First-principles data

crystal	symmetry	method	result	experimental value
V4O7	P-1	r2SCAN+U	∂Eg/∂p -6.9 meV/GPa; computed band gap volume deformation potential 1.49 eV; computed slope of the minimum direct gap vs. ln(V/V0) 0.94 eV; log-log slope of magnetic moment versus volume 0.27; bulk modulus B 216 GPa	-
monoclinic CsMgCl3·6H2O	C2/c	r²SCAN	∂Eg/∂p 157 meV/GPa; computed band gap volume deformation potential -2.84 eV; computed slope of the minimum direct gap vs. ln(V/V0) -2.84 eV; bulk modulus B 18.1 GPa	-
TlFe2Br8	C2/m	r2SCAN+U+rVV10	∂Eg/∂p -19.2 meV/GPa; computed band gap volume deformation potential 0.20 eV; computed slope of the minimum direct gap vs. ln(V/V0) 0.15 eV; log-log slope of magnetic moment versus volume 0.07; bulk modulus B 10.2 GPa	-
monoclinic AsOF	Cc	r2SCAN+rVV10	∂Eg/∂p -39.4 meV/GPa; computed band gap volume deformation potential 0.61 eV; computed slope of the minimum direct gap vs. ln(V/V0) 0.76 eV; bulk modulus B 15.5 GPa	-
BaY2Si3O10	P21/m	r²SCAN	∂Eg/∂p 56.2 meV/GPa; computed band gap volume deformation potential -5.48 eV; computed slope of the minimum direct gap vs. ln(V/V0) -5.43 eV; bulk modulus B 97.6 GPa	-
orthorhombic Li2CuO2	Immm	r²SCAN	∂Eg/∂p 5.2 meV/GPa; computed band gap volume deformation potential -0.49 eV; computed slope of the minimum direct gap vs. ln(V/V0) -0.29 eV; log-log slope of magnetic moment versus volume 0.09; bulk modulus B 95.2 GPa	-
orthorhombic Rb2Te3	Pnma	r2SCAN+rVV10	∂Eg/∂p 96.8 meV/GPa; computed band gap volume deformation potential -1.44 eV; bulk modulus B 14.8 GPa	-
ZnMnO2	Pna21	r2SCAN+U	∂Eg/∂p 3.0 meV/GPa; computed band gap volume deformation potential -0.40 eV; computed slope of the minimum direct gap vs. ln(V/V0) -0.58 eV; log-log slope of magnetic moment versus volume 0.14; bulk modulus B 134 GPa	-
cubic SiAs4Se8	F-43m	r2SCAN+rVV10	∂Eg/∂p 4.0 meV/GPa; computed band gap volume deformation potential -0.16 eV; computed slope of the minimum direct gap vs. ln(V/V0) -0.57 eV; bulk modulus B 41.0 GPa	-
tetragonal SrZrO3	P4/mbm	r²SCAN	∂Eg/∂p 12.4 meV/GPa; computed band gap volume deformation potential -1.92 eV; computed slope of the minimum direct gap vs. ln(V/V0) -0.26 eV; bulk modulus B 155 GPa	SrZrO3 (Pnma): bulk modulus 157 GPa (powder, quoted from McKnight et al. and Knight and Bull)
Mn2RhO6	P-31m	r2SCAN+U+rVV10	∂Eg/∂p -18.0 meV/GPa; computed band gap volume deformation potential 0.79 eV; computed slope of the minimum direct gap vs. ln(V/V0) 1.23 eV; log-log slope of magnetic moment versus volume 0.14; bulk modulus B 44.0 GPa	-
C12H30N4O4	P-1	r2SCAN+rVV10	∂Eg/∂p 7.4 meV/GPa; computed band gap volume deformation potential -0.11 eV; computed slope of the minimum direct gap vs. ln(V/V0) -0.31 eV; bulk modulus B 14.1 GPa	-